Task: estimate the r²SCAN with spin–orbit coupling result for electrons in NaReO4 (I41/a).
Answer: Seebeck coefficient at 300 K (doping 1e+18 per cm³) -648 μV/K, Seebeck coefficient at 300 K (doping 1e+19 per cm³) -450 μV/K, Seebeck coefficient at 300 K (doping 1e+20 per cm³) -255 μV/K and Seebeck coefficient at 300 K (doping 1e+21 per cm³) -86 μV/K

Q: What does r²SCAN+U give for Ca2TaVO6 (P-1)?
A: The electron mass (at 2° from c) is 7.5 m_e and the electron mass (at 6° from a) is 30 m_e.

Q: What does LDA give for LiZrRhSn (F-43m) (-2.25% (001) biaxial strain)?
A: The calculated band gap is 1.34 eV.

Task: estimate the MACE-MPA-0 (machine-learned potential) result for the (111) facet of ceria (CeO2) (Fm-3m) (thickness t = 9.3 Å).
Answer: surface energy 0.58 J/m²
In experiments on CeO2 (Fm-3m), the mean surface energy is 1.16 J/m² (surface enthalpy, anhydrous surface, averaged over facets, calorimetry on nanoparticles).

Task: estimate the rev-vdW-DF2 result for Sb4Se3 (R-3m).
Answer: formation energy -0.18 eV per atom

Task: estimate the r2SCAN result for LaNi4Sn12 (Im-3).
Answer: bulk modulus 80 GPa

Task: estimate the r2SCAN result for monoclinic Gd2MoO6.
Answer: magnetic moment 0.00 μB per atom

Q: What does r²SCAN+U give for W3O7F (Cmmm)?
A: The magnetic moment is 0.00 μB per atom.

Q: What does r²SCAN+rVV10 give for HgAsBr (P2_1/m)?
A: The electron effective mass is 0.32 electron masses.

Q: What does r2SCAN give for NdGa2 (P6/mmm)?
A: The volume is 22.5 Å³ per atom.
As measured, it has a volume of 22.55 Å³/atom (diffraction).

Q: What does r²SCAN with spin–orbit coupling give for electrons in the conduction band of YbCdGe (P-62m) (remark: The undoped crystal's own electrons and holes change the coefficient by 10 μV/K or more up to 10²⁰ per cm³ at 300 K, up to 10²¹ at 600 K and up to 10²¹ at 900 K, and the second set's often at heavier doping and lower temperature too. Those values hang on the overlap, and on giving electrons and holes the same relaxation time. r2SCAN can close a real gap)?
A: The Seebeck coefficient at 300 K (doping 1e+18 per cm³) is -109 μV/K, the Seebeck coefficient at 300 K (doping 1e+19 per cm³) is -109 μV/K, the Seebeck coefficient at 300 K (doping 1e+20 per cm³) is -113 μV/K and the Seebeck coefficient at 300 K (doping 1e+21 per cm³) is -98 μV/K.

Q: What does MACE-MPA-0 (machine-learned potential) give for Nb2Fe3Pt3 (Pmmm)?
A: The formation energy is -0.37 eV per atom.

Q: What does r2SCAN give for YPt4Al (P4/mmm) (non-spin-polarized)?
A: The density is 15.27 g/cm³, the cohesive energy is 6.19 eV/atom and the states at Fermi level is 0.201 per eV per atom.

Task: estimate the HSE06 with spin-orbit coupling result for PdSe (P4_2/mbc) (at the r2SCAN geometry).
Answer: calculated band gap 0.86 eV
Measurements on PdSe (P42/m) find a band gap of 0.2 eV (thermal gap).

Q: What does r2SCAN give for ordered BeSe0.5Te0.5 (I-42d)?
A: The static dielectric constant is 8.0.

Task: estimate the r²SCAN+rVV10 result for CaNi2AgZn2 (P-3m1) (lattice fixed to that of CaAu2AgZn2).
Answer: density of states within about 0.2 eV of the Fermi level 0.552 states/eV per atom

Q: What does r²SCAN+rVV10 with HSE06 band edges give for P6/mmm LaZn5(0001) on R-3c FeBO3(0001) (remark: this method failed a lab check: a barrier's change between two metals on one substrate)?
A: The electron barrier is 0.99 eV and the hole barrier is 2.75 eV.

Task: estimate the r2SCAN result for TaFeIr2 (P4/mmm).
Answer: reflectance (450 nm) 58 %, reflectance (550 nm) 54 %, reflectance (633 nm) 53 % and reflectance (650 nm) 53 %

Q: What does SevenNet-0 (machine-learned potential) give for AgAu3O4 (P1)?
A: The shear modulus (Hill average) is 11.79 GPa, the Young's modulus (Hill average) is 32.24 GPa, the highest zone-centre vibration of the computed cell is 549.1 cm⁻¹, the energy relative to the P-1 order with 46% unlike pairs is 6.244 meV/atom, the Poisson's ratio (Hill average) is 0.367 and the longitudinal speed of sound in a polycrystal is 2.430 km/s.

Q: What does r2SCAN give for RbHf2(PO4)3 (R-3c) (at 300 K)?
A: The median free path (heat carriers) is 5.4 nm, the median speed (heat carriers) is 2.6 km/s and the median lifetime (heat carriers) is 2.1 ps.

Task: estimate the r²SCAN+U result for Ba3VO5 (I4/mcm).
Answer: electron mass (in the ab plane) 5.4 m_e and electron mass (along c) 8.5 m_e

Q: What does an optimally tuned hybrid (PBE-based, with a spin-orbit correction) give for K2ZrO2(O2) (Pbcn)?
A: The calculated excess of the least direct gap over the band gap, by the optimally tuned hybrid is 0.00 eV.

Q: What does r2SCAN give for Ba4Sr2Au (C2/m)?
A: The rms Fermi velocity is 2.76 ×10⁵ m/s and the highest plasma frequency is 1.95 eV.

Q: What does r2SCAN give for Mg2ZnWN4 (I-42m) (calculated at 300 K)?
A: The frequency below which heat is carried in 100 nm grains (50%) is 96 cm-1 and the frequency below which heat is carried in 100 nm grains (90%) is 240 cm-1.

Task: estimate the r2SCAN result for the (110) facet of Hf3Sb (I-4) (remark: on (110), next to Hf).
Answer: barrier to splitting adsorbed H2O in r2SCAN 0.09 eV, energy of H2O's fragments side by side in r2SCAN -3.68 eV and transition-state energy for splitting H2O in r2SCAN -0.873 eV

Task: estimate the r2SCAN result for Sr8Rh3RuO16 (I-4).
Answer: bulk over shear modulus 2.28, longitudinal sound speed 6.07 km/s, transverse sound speed 3.19 km/s, mean sound speed 3.57 km/s, Debye temperature 444 K and minimum lattice thermal conductivity 1.2 W/(m K)

Q: What does r2SCAN give for the (001) facet of CaNiN (P4_2/mmc) (non-spin-polarized)?
A: The surface energy is 1.45 J/m².

Task: estimate the r2SCAN result for CaAuO2 (Cmmm) (remark: doubtful: two programs disagree under PBEsol).
Answer: mean distance to the nearest neighbour 2.157 Å

Q: What does PET-OMat-S (machine-learned potential) give for HfIr2Ga (I4/mmm) (-0.8% (001) biaxial strain)?
A: The volume is 15.8 Å³ per atom.

Task: estimate the r2SCAN result for Sc2CS (P63/mmc).
Answer: states at the Fermi level per eV per atom of its element (Sc 3d) 0.021, states at the Fermi level per eV per atom of its element (C 2p) 0.009 and states at the Fermi level per eV per atom of its element (S 3p) 0.008

Task: estimate the r2SCAN result for Y2RhSnSi (C2/m).
Answer: states at the Fermi level per eV per atom of its element (Y 4d) 0.72, states at the Fermi level per eV per atom of its element (Rh 4d) 0.47, states at the Fermi level per eV per atom of its element (Sn 5s) 0.015, states at the Fermi level per eV per atom of its element (Sn 5p) 0.20 and states at the Fermi level per eV per atom of its element (Si 3p) 0.29

Q: What does r²SCAN+rVV10 give for Cs2Mn3Te4 (Ibam) (calculated at 300 K)?
A: The median free path (heat carriers) is 17 nm, the median speed (heat carriers) is 1.3 km/s and the median lifetime (heat carriers) is 12 ps.